Formula	Symmetry	Case	experiment	Functional	Result
wurtzite CdS	-	-	-	vdW-DF3-opt2	net magnetic moment 0.0 μB per atom
Th-U-Re compound ThU$_{3}$Re$_{8}$	Cm	-	-	DFT (r2SCAN)	volume 19 Å³ per atom
GeO2	I-42d	gap: G0W0	-	the Bethe-Salpeter equation (on r2SCAN's bands)	binding energy of the lowest singlet exciton by the Bethe-Salpeter equation 1.129 eV; height of the first bright exciton above the lowest singlet 0.000 meV; total oscillator strength of the first bright exciton 0.26 per nm³; best-polarised oscillator strength of the first bright exciton 0.4 per nm³; height of the lowest singlet exciton above the lowest triplet 384.4 meV
Ca$_{3}$Al$_{2}$Si$_{4}$ (calcium aluminum silicide)	P$\bar{6}$2m	-	-	DFT (r2SCAN)	share of sunlight that a flat surface absorbs 49 %; plasmonic quality −ε1/ε2 at 633 nm 0.00; reflectance at 633 nm 34 %; transmittance of daylight through a film 10 nm thick 57 %; contrast of the reflectance between polarisations at 633 nm 21 points; ratio of the second-greatest to the greatest of the three principal plasma energies 1
TiMoGe$_{2}$ (titanium molybdenum germanide)	P4mm	-	-	DFT (PBEsol)	resistivity at 300 K 15 μΩ cm
K$_{2}$CaC$_{2}$O$_{6}$	R$\bar{3}$m	-	-	DFT (LDA)	computed smallest direct gap 4.210 eV
fluorite CdF$_{2}$	Fm$\bar{3}$m	+2.25% (001) biaxial strain	unstrained CdF2 (Fm-3m): volume = 13.03 Å³/atom (diffraction)	DFT (PBE)	volume 14 Å³ per atom
NaCuMn$_{2}$F$_{8}$ (sodium copper manganese fluoride)	P$\bar{1}$	-	-	DFT (r2SCAN)	formation energy -2.7 eV per atom
InP (indium phosphide)	-	-	band gap = 1.29 eV (zinc-blende)	DFT (PBE)	computed band gap 0.7 eV
Nowotny–Juza LiZnAs	-	-	-	PET-OMAD-S (machine-learned potential)	shear modulus (Hill average) 41.46 GPa; Young's modulus (Hill average) 100.3 GPa; elastic constant C11 103.3 GPa; elastic constant C12 34.75 GPa; elastic constant C44 47.07 GPa; Poisson's ratio (Hill average) 0.210
Y2Fe9S8	C2/m	-	-	DFT (r2SCAN)	formation energy -0.7 eV per atom
LuBr2	P-3m1	-	-	r2SCAN+rVV10, for the best-conducting or the mean polarisation	photon energy at which transitions between bands give an ε2 of 1 for the best-conducting or the mean polarisation 0.83 eV; energy of the lowest plasmon for the best-conducting or the mean polarisation 2.33 eV
tetradymite-type Bi$_{2}$Te$_{2}$Se	-	-	-	r2SCAN+D4	net magnetic moment 0.0 μB per atom
Mg-Rh-Al compound Mg$_{2}$Rh$_{3}$Al$_{2}$	I4/mmm	-	-	DFT (r2SCAN)	formation energy -0.9 eV per atom
CsTl3Te2	P3m1	-	-	r2SCAN+rVV10	density 7.04 g/cm³; cohesive energy 2.67 eV/atom
CsKMg$_{2}$F$_{6}$ (cesium potassium magnesium fluoride)	P4/mmm	-	-	DFT (r2SCAN)	computed band gap 8.1 eV
SiC (polytype 4H, dopant Al, dopant concentration 10^20.5/cm³, growth temp. 2200 °C, anion share 1)	-	-	-	r2SCAN	log10 of the holes per cm³ 20.50; log10 of the solubility per cm³ 20.65; supersaturation -0.153 eV
rocksalt RbCl	Fm$\bar{3}$m	-	band gap = 8.3 eV	DFT (PBE)	computed smallest direct gap 4.834 eV
Dy-Rh-Sn compound DyRhSn	P$\bar{6}$2m	-	-	DFT (PBE)	volume 21 Å³ per atom
Ca$_{2}$Lu$_{2}$S$_{5}$ (calcium lutetium sulfide)	Amm2	-	-	hybrid DFT (HSE06)	computed band gap 1.4 eV
InTa(PO$_{4}$)$_{2}$	C2/c	-	-	DFT (r2SCAN)	net magnetic moment 0.0 μB per atom
ScSe (scandium selenide)	Fm$\bar{3}$m	at the lattice parameters of YSe	-	DFT (PBEsol)	density of states within about 0.2 eV of the Fermi level 0.757 states/eV per atom; mean Fermi velocity 5.555 10⁵ m/s
Hg2SeS	P-4m2	-	-	r2SCAN+rVV10	volume 27 Å³ per atom
Cu$_{3}$Mn$_{2}$O$_{5}$F	Cm	-	-	r2SCAN+rVV10	density 5.69 g/cm³; cohesive energy 4.54 eV/atom; states at Fermi level 0.315 per eV per atom